Formula  Symmetry  Method  Result  measured
monoclinic RhNi2Ag2O6  C2/m, monoclinic  r2SCAN+U  logarithmic volume derivative of the magnetic moment 1.92; incompressibility K 103 GPa  -
LaMnGa6  P4/mmm  DFT-r2SCAN  5d-projected local density of states at the Fermi level per eV per lanthanum atom 0.27; 4f-projected local density of states at the Fermi level per eV per lanthanum atom 0.15; 3d-projected local density of states at the Fermi level per eV per manganese atom 0.47; 4s-projected local density of states at the Fermi level per eV per gallium atom 0.049; 4p-projected local density of states at the Fermi level per eV per gallium atom 0.20  -
orthorhombic rubidium metaphosphate (RbPO3)  Cmcm, orthorhombic  DFT-r2SCAN  cell volume per atom 18.7 A^3/atom  RbPO3 (P21/c): volume = 16.50 Å³/atom (diffraction)
rhombohedral Zr8C5N3  R-3m, rhombohedral  DFT-r2SCAN  bulk resistivity times mean free path along the axis where the product is largest 13.5 ×10⁻¹⁶ Ω m²  -